| Formula | Space group | System | Theory | Remark | Atomic volume [Å³ per atom] | experiment |
|---|---|---|---|---|---|---|
| tetragonal La5ZnSe4 | #87 | - | r²SCAN+rVV10 | - | 28.5 | - |
| La3AcO4Cl4 | Pmm2 | - | r²SCAN | - | 20.1 | - |
| monoclinic RbBSe3 | #14 | - | r²SCAN+rVV10 | - | 26.4 | volume 26.77 Å³/atom (diffraction) |
| orthorhombic Li3Cl2At | #44 | - | r²SCAN+SOC | - | 25.0 | - |
| Zr2SnPt | Amm2 | 1 + 1 superlattice | SG4 | - | 20.5 | - |
| cubic Y6SnSiC2 | #225 | - | MACE-MPA-0 (machine-learned potential) | - | 22.9 | - |
| Zn4GeO6 | P3 | - | HSE06 | - | 13.3 | - |
| ScNbSe4 | P-1 | no spin | r²SCAN+rVV10 | - | 23.3 | - |
| Bi12TeO20 | I23 | - | r²SCAN+rVV10 | - | 16.2 | - |
| tetragonal UBr4F | #87 | - | r²SCAN+rVV10 | - | 31.9 | - |
| 2-MnP4 | #2 | - | LDA | - | 13.9 | volume 14.61 Å³/atom (diffraction) |
| cubic Ru2FeAl | #225 | - | LDA | not the ground state | 12.5 | - |
| rhombohedral TlSmS2 | #166 | - | r²SCAN+rVV10 | - | 26.8 | - |
| cubic Li2BeF4 | #227 | - | r²SCAN | - | 8.2 | Li2BeF4 (R-3): volume 10.82 Å³/atom (diffraction) |
| rhombohedral BaPd2Ag | #166 | - | r²SCAN | - | 24.9 | - |
| tetragonal HfNi9Si2 | #123 | - | r²SCAN | - | 11.1 | - |